Computed values

BaAu₆Si [#166]
functional: HSE
calculated E_gap: 0.00 eV

Ag₂SnTeSe₂ [#36]
functional: r2SCAN+rVV10
Vzz at the Se nucleus: 29.0 ×10²¹ V/m²
asymmetry parameter η of the Se EFG tensor: 0.08

W₃TeO₁₂ [#1]
functional: r²SCAN
stiffness coefficient c45: 0.2 GPa
stiffness coefficient c46: 0.0 GPa
stiffness coefficient c56: -14.5 GPa

K₂GdF₅ [#62]
functional: r²SCAN
remark: without LO-TO splitting
maximum zone-center phonon frequency (no LO-TO splitting): 442 cm⁻¹

Gd₃MoO₇ [#62]
functional: r2SCAN+U
atomic volume: 13.5 Å^3/atom

L10 VPt, +1.5% biaxial strain in the (100) plane
functional: r²SCAN
atomic volume: 14.3 Å^3/atom
expt.: unstrained VPt (P4/mmm): volume 14.08 Å³/atom (diffraction)

R-3m B(10-11) on R3m MoS2(0001)
functional: r2SCAN+rVV10
work of interfacial separation: 1.16 J m-2
minimum distance across the interface d_min: 1.93 Å
interfacial dipole: -0.02 eV

Eu–InGaAs₂(110) interface
functional: r2SCAN with HSE06 band edges
remark: this method failed a lab check: a barrier's change between two contacts on one III–V crystal; this method failed a lab check: a barrier's change between two nitrides or other such compounds on Si or Ge
Schottky barrier to the conduction band: 0.110 eV
Schottky barrier to the valence band: 0.409 eV

Cu₂MoS₄ [#111], Ta-for-Mo substitution (Ta_Mo), in the growth that favours it most
functional: r2SCAN+rVV10 with HSE06 band edges
defect formation energy at the valence band maximum (q = 0): 0.45 eV
defect formation energy at the valence band maximum (q = -1): 1.20 eV

Mg2Co2Ga [P4/mbm]
functional: r2SCAN + SOC
local orbital moment on Co for spin quantisation along the c axis: 0.056 Bohr magnetons
orbital moment μL of Co for spins parallel to the a axis: 0.057 Bohr magnetons

M'-ErTaO₄
functional: r²SCAN
formation enthalpy: -3.60 eV per atom

K2H2P2O6·H2O [P21/c]
functional: r²SCAN
per-atom electron population of the occupied O(2p) states: 5.0
centre of gravity of the occupied O 2p states with respect to the top of the valence band: -3.00 eV

monoclinic ZrO2 [P21/c], C on O's site next to interstitial F
functional: HSE
remark: C_O–F_i(+3) can rearrange into a lower defect; C_O–F_i(+2) can rearrange into a lower defect; C_O–F_i can rearrange into a lower defect
ε(3+/2+) − Ev: 2.98 eV
Ec − ε(3+/2+): 2.23 eV

Ba₂HfSnO₆ [#225], holes
functional: r2SCAN + SOC
Seebeck coefficient at 300 K and a carrier concentration of 1e+18 cm⁻³: 742 uV/K
Seebeck coefficient at 300 K and a carrier concentration of 1e+19 cm⁻³: 544 uV/K
Seebeck coefficient at 300 K and a carrier concentration of 1e+20 cm⁻³: 348 uV/K
Seebeck coefficient at 300 K and a carrier concentration of 1e+21 cm⁻³: 160 uV/K

MgHg₃ZnTe₅ [#160]
functional: GGA-PBEsol
lowest ω_opt(Γ) (< 0 if imaginary): 16.92 cm⁻¹

Mg₂Si₂AsP₃ [#5], (001) slab, terminated by a half layer of As, with Mg beneath, from the bulk band edges
functional: HSE
surface ionization potential (IP): 5.19 eV

C₆H₅K₂NaO₇ [#2], S-for-O substitution (S_O), site 2i at 0.41 0.09 0.2
functional: r2SCAN+rVV10 with HSE06 band edges
remark: further charges may be stable
ε(2+/+) − Ev: 0.22 eV
Ec − ε(2+/+): 6.02 eV
ε(+/0) − Ev: 1.04 eV
Ec − ε(+/0): 5.20 eV

UPt₃ [#194]
functional: r²SCAN
on-site magnetic moment m_U: 1.74 Bohr magnetons
expt.: ordered moment 0.02 μB (for U, neutron scattering)

RbBaUO₄ [#107]
functional: r2SCAN+U
per-atom electron population of the occupied Rb(4p) states: 5.9
centre of gravity of the occupied Rb 4p states with respect to the top of the valence band: -10.66 eV
per-atom electron population of the occupied Ba(5p) states: 5.9
centre of gravity of the occupied Ba 5p states with respect to the top of the valence band: -12.49 eV
per-atom electron population of the occupied U(6d) states: 1.7
centre of gravity of the occupied U 6d states with respect to the top of the valence band: -3.90 eV

C14H16N2O2S4 [P21/c]
functional: r2SCAN+rVV10
calculated E_gap: 2.06 eV

InZrRuO₆ [#149]
functional: r2SCAN+U
G-modulus: 91 GPa
Young's modulus (Y): 237 GPa

SrSn3O2F10 [C2/m]
functional: r²SCAN
bulk modulus K: 56 GPa

BaMg₃Au₂ [#191]
functional: r²SCAN
formation enthalpy: -0.56 eV per atom

Y8SiAs4S3 [R-3m], neutral As vacancy (site 2 of 2), 32-atom cell
functional: optB88-vdW
electronic DOS in a window of about ±0.4 eV centered on the Fermi energy: 0.312 states/eV per atom